r2SCAN meta-GGA run on Ba8 O24 Ti7 Zr1 [I4mm, #107] finished: magnetization M = 0.0 Bohr magnetons per atom
r2SCAN meta-GGA run on Ac3 O8 Pu1 Rb4 [R-3m, #166] finished: magnetization M = 0.3 Bohr magnetons per atom
r²SCAN shifted to the HSE06 gap run on F4 K2 Sn1 [Fdd2, #43] finished: refractive index along the a axis at 589 nm = 1.60, index of refraction for b-polarized light (589 nm) = 1.60, refractive index along the c axis at 589 nm = 1.56
r2SCAN meta-GGA run on Al2 Ir1 O6 [P42/mnm, #136] finished: number of electrons in occupied 3p states per Al atom = 0.6, centroid of the occupied Al 3p PDOS (E_F = 0) = -4.98 eV, number of electrons in occupied 5d states per Ir atom = 6.2, centroid of the occupied Ir 5d PDOS (E_F = 0) = -4.56 eV, number of electrons in occupied 2p states per O atom = 5.0, centroid of the occupied O 2p PDOS (E_F = 0) = -3.76 eV
r²SCAN+rVV10 run on Na2Po [Fm-3m] finished: B_0 = 19 GPa
r²SCAN+U and HSE06 run on O8 Si2 V3 [Pc, #7] finished: elastic stiffness C46 = -14.6 GPa
r²SCAN+rVV10 run on C8H14CaN4O8S2 [P-1, #2] finished: conduction-band effective mass = 5.60 m0
r²SCAN+rVV10 run on Ir4 Ni3 Sn2 Te6 [P-3m1, #164] finished: mean atomic volume = 20 Å^3/atom
a hybrid's calculation of manganese's light (HSE06 ΔSCF on r²SCAN+U's structure, scaled to measurement) run on Cd3Sc2Ge3O12 garnet finished: photon energy of Mn(II) emission = 2.22 eV
HSE06+BSE run on Ag1 F6 Ga1 Sn1 [P3, #143], +1.5% biaxial strain parallel to (0001) finished: E_B of the lowest-lying direct exciton = 2.452 eV, lowest bright exciton energy = 4.428 eV, refractive index n at 589 nm with electron-hole interaction = 1.853
r2SCAN meta-GGA run on Ca1 Cu2 Ge2 Y1 [P-3m1, #164] finished: mean Bader basin volume V_Bader of Ca = 14.2 Å³, mean Bader basin volume V_Bader of Y = 15.6 Å³, mean Bader basin volume V_Bader of Cu = 18.4 Å³, mean Bader basin volume V_Bader of Ge = 26.5 Å³
r²SCAN+rVV10 run on SrCa2ScSe4 [P2/m] finished: reflectivity at 450 nm = 17 %, reflectivity at 550 nm = 11 %, reflectivity at 633 nm = 9 %, reflectivity at 650 nm = 9 %
r²SCAN+U run on Cu3 Ni2 O6 Rh1 [C2/m, #12] finished: shortest Cu–O distance = 1.80 Å, shortest Rh–O distance = 2.00 Å, shortest Ni–O distance = 2.03 Å
vdW-DF-cx run on L12 NbIr3, substitutional W impurity at the Nb site, site fraction 1/8 (remark: doubtful: it includes the strain energy of another functional's geometry) finished: substitutional energy = 1.2 eV
HSE06+SOC run on As3 Be2 P1 Si2 [C2, #5] finished: Seebeck coefficient S of the undoped material in its most conductive direction at 900 K = -11 μV/K, thermopower S at 900 K (undoped, direction of second-highest electrical conductivity) = 47 μV/K, 900 K undoped thermopower along the axis of third-highest σ = -85 μV/K
r2SCAN meta-GGA run on Mg2Pd2In [P4/mbm] finished: number of electrons in occupied 4d states per Pd atom = 9.6, centroid of the occupied Pd 4d PDOS (E_F = 0) = -3.17 eV, number of electrons in occupied 5s states per In atom = 1.4, centroid of the occupied In 5s PDOS (E_F = 0) = -5.64 eV, number of electrons in occupied 5p states per In atom = 2.5, centroid of the occupied In 5p PDOS (E_F = 0) = -3.01 eV